Computed values

At the PBEsol level, Ti₇Sn₄ [R3̄m, rhombohedral] shows a calculated band gap of 0.0 eV. According to r²SCAN+U, Fe(SeO₄)F [C2/c, monoclinic] has a calculated band gap of 2.8 eV. At the TASK level, Y₂In₃Ga₃N₈ [P3m1, trigonal] (on the lattice of Sc2In3Ga3N8) shows a calculated band gap of 1.7 eV. At the HSE06 level, Li₂PbCuF₈ [Cmmm, orthorhombic] shows a calculated band gap of 3.5 eV. According to HSE06, Ba₆ZrO₈ [Fm3̄m, cubic] has a calculated band gap of 4.0 eV. At the HSE06 level, NpBr₄ [C2/m, monoclinic] shows a calculated band gap of 2.1 eV. At the HSE06 level, AlGeO₃ [P3̄1m, trigonal] shows a calculated band gap of 5.0 eV. According to N12, In2AlBAs4 [Amm2] has a calculated band gap of 0.0 eV. At the MS-PBEl level, BaAuGa₂Si [I4mm, tetragonal] shows a calculated band gap of 0.0 eV. At the LDA level, VNi₇ [Fm3̄m, cubic] (+3% biaxial strain in the (001) plane) shows a calculated band gap of 0.0 eV. According to HSEsol, In₃BP₄ [Amm2, orthorhombic] (on the lattice of Ga3BP4) has a calculated band gap of 0.7 eV. At the MS2 level, Na₂LiAu₃C₆ [R32, rhombohedral] shows a calculated band gap of 1.9 eV. At the HSE06 level, layered LiCoO2 [R-3m] shows a calculated band gap of 4.2 eV. According to HSE06, K₃Si(NO₃)F₆ [P6₃/mmc, hexagonal] has a calculated band gap of 5.6 eV. According to HSEsol+SOC, a (001) film of Au₂Cu₃ (about 15 Å thick, with Pd for the outermost Au) has a calculated band gap of 0.0 eV. At the B3PW91 level, antiperovskite Sr₃NSb shows a calculated band gap of 1.3 eV. Measurements on it find a band gap of 1.15 eV (powder, diffuse reflectance). At the r²SCANh level, SrTiF₅ [C2/c, monoclinic] (at 3 GPa) shows a calculated band gap of 2.4 eV. At the rSCAN level, β-Mg₂Si (+1.5% biaxial strain in the (110) plane) shows a calculated band gap of 0.4 eV. In experiments on unstrained Mg2Si (Fm-3m), the band gap is 0.77 eV (extrapolated to 0 K). According to AK13, PbSnSe₂ [P2₁/m, monoclinic] has a calculated band gap of 1.2 eV. According to r²SCAN+rVV10, RbPbIrBr₆ [P3̄1c, trigonal] has a calculated band gap of 2.0 eV. According to PBEsol+SOC, Hf₄CrN₄ [I4/m, tetragonal] has a calculated band gap of 0.0 eV. At the r2SCAN level, AlIn₃P₂AsSb [P1, triclinic] shows a calculated band gap of 0.9 eV. According to an optimally tuned hybrid, Li₂Mg₃Ti₆O₁₆ [P2₁, monoclinic] has a calculated band gap of 5.7 eV. According to r²SCAN+rVV10, AlSiCN [Pmm2, orthorhombic] has a calculated band gap of 1.0 eV. At the HSE06 level, Na2MnGe2S6 [Cc] shows a calculated band gap of 3.2 eV. According to HSE06, Tl₂PtCl₆ [Fm3̄m, cubic] has a calculated band gap of 2.6 eV. At the PBEsol level, PdBe2 [Fd-3m] shows a calculated band gap of 0.0 eV. At the r2SCAN level, Ba₃SrAg₄ [Pm, monoclinic] shows a calculated band gap of 0.0 eV. According to r2SCAN, Y9AlSi3S21 [R3] has a calculated band gap of 2.5 eV. At the HSE06 level, Ti₃IBr₇ [P1, triclinic] shows a calculated band gap of 1.5 eV. At the LDA level, AgInTe₂ [P3m1, trigonal] shows a calculated band gap of 0.0 eV. Experiment gives AgInTe2 (chalcopyrite, I-42d) a band gap of 0.95 eV (thermal gap at 0 K). According to LDA, Ti₅Pb [Cmmm, orthorhombic] has a calculated band gap of 0.0 eV.